Q: What does DFT (r2SCAN) give for monoclinic PdCoZr₄As₂ (Pm, no. 6)?
A: The formation energy is -0.89 eV per atom.

Q: What does DFT (r2SCAN) give for cubic Sn₆SiO₈ (F4̄3m, no. 216)?
A: The formation energy is -1.67 eV per atom.

Q: What does DFT (r2SCAN) give for monoclinic MnGeO₄ (P2₁/c, no. 14)?
A: The formation energy is -1.91 eV per atom.

Q: What does DFT (r2SCAN) give for monoclinic AuPdPt₁₀ (C2/m, no. 12)?
A: The formation energy is 0.01 eV per atom.

Task: estimate the DFT (r2SCAN) result for monoclinic Pd₂SrS₄ (P2₁/m, no. 11).
Answer: formation energy -0.95 eV per atom

Q: What does r2SCAN+rVV10 give for triclinic CuCeRbCl₆ (P1̄, no. 2)?
A: The formation energy is -1.95 eV per atom.

Q: What does PET-OMat-S (machine-learned potential) give for orthorhombic Bi₂PtCs₂ (Cmcm, no. 63)?
A: The formation energy is -0.34 eV per atom.

Task: estimate the DFT (r2SCAN) result for orthorhombic RuZnTlF₆ (Imma, no. 74).
Answer: formation energy -2.13 eV per atom

Q: What does r2SCAN+rVV10 give for triclinic ScI₄ (P1̄, no. 2)?
A: The formation energy is -1.09 eV per atom.

Task: estimate the DFT (r2SCAN) result for tetragonal Ir₄La₂Sb₃As (P4̄m2, no. 115).
Answer: formation energy -0.78 eV per atom

Q: What does DFT (r2SCAN) give for Ba5Si3 (P4/ncc)?
A: The formation energy is -0.46 eV per atom.
As measured, it has a formation enthalpy of -0.4394 eV/atom (powder, Knudsen effusion vapour pressures).

Q: What does DFT (PBEsol) give for monoclinic ZnMg₂PbSe₄ (Pm, no. 6)?
A: The formation energy is -0.80 eV per atom.